Reported measurements

## C8H8ClN2O3 (P-1, 44 atoms per cell, 213 K, diffraction)
Measured results
unit cell volume: 478.2 Å³

## Bi8Se9 (R-3m, hexagonal axes, 51 atoms per cell, single crystal)
Measured results
unit cell volume: 1460 Å³

## Fe3S4 (R-3m, 21 atoms per cell, hexagonal axes, composition uncertain)
Measured results
unit cell volume: 359.8 Å³

## Be3Al2Si6O18 (beryl, P6/mcc, 58 atoms per cell, synthetic)
Measured results
unit cell volume: 673.7 Å³

## Tl (bcc, Im-3m, 2 atoms per cell, form stable above 230 C)
Measured results
unit cell volume: 58.14 Å³

## Zr5Al4 (hexagonal Ti5Ga4-type, P63/mcm, Z = 2, 300 K, powder XRD)
Measured results
unit cell volume: 355.5 Å³

## SbCl5 (P63/mmc, 12 atoms per cell)
Measured results
unit cell volume: 378 Å³

## Sr(PPd)2 (I4/mmm, Z = 2)
Measured results
unit cell volume: 174.8 Å³

## C9H9O2S (C2, 84 atoms per cell, 296 K, diffraction)
Measured results
unit cell volume: 873.7 Å³

## PrN (Fm-3m, Z = 4, diffraction)
Measured results
unit cell volume: 149 Å³

## V2AlC (P63/mmc, 8 atoms per cell, powder, XRD)
Measured results
unit cell volume: 96.36 Å³

## Sn(HgSe2)2 (I-4, Z = 2)
Measured results
unit cell volume: 386 Å³

## ZnFe2O4 (spinel, Fd-3m, 56 atoms per cell, X-ray powder diffraction)
Measured results
unit cell volume: 601.4 Å³

## Sm3Rh2 (R-3, hexagonal axes, Z = 9)
Measured results
unit cell volume: 1084 Å³

## Mo3Os (Pm-3n, 8 atoms per cell)
Measured results
unit cell volume: 122.6 Å³

## Ca19In8N7 (Fm-3m, 136 atoms per cell, neutron and X-ray powder diffraction)
Measured results
unit cell volume: 3187 Å³

## KZnCO3F (P-6c2, Z = 2)
Measured results
unit cell volume: 182.2 Å³

## YbGa2Ge3 (Cmc21, Z = 8, diffraction)
Measured results
unit cell volume: 1040 Å³

## AlH5C5Br3N (P21/c, 60 atoms per cell, 123 K, diffraction)
Measured results
unit cell volume: 984.7 Å³

## CsVOF4 (Pnma, 28 atoms per cell, diffraction)
Measured results
unit cell volume: 488.1 Å³

## RhHg2 (PtHg2 type, P4/mmm, Z = 1)
Measured results
unit cell volume: 62.09 Å³

## Te3As2 (C2/m, Z = 4, diffraction)
Measured results
unit cell volume: 565 Å³

## Ba3Ta2Se9 (P21/c, 56 atoms per cell, 273 K, diffraction)
Measured results
unit cell volume: 1589 Å³

## Nb4GaSe8 (F-43m, Z = 4, 300 K, synchrotron powder X-ray diffraction at ambient pressure)
Measured results
unit cell volume: 1131 Å³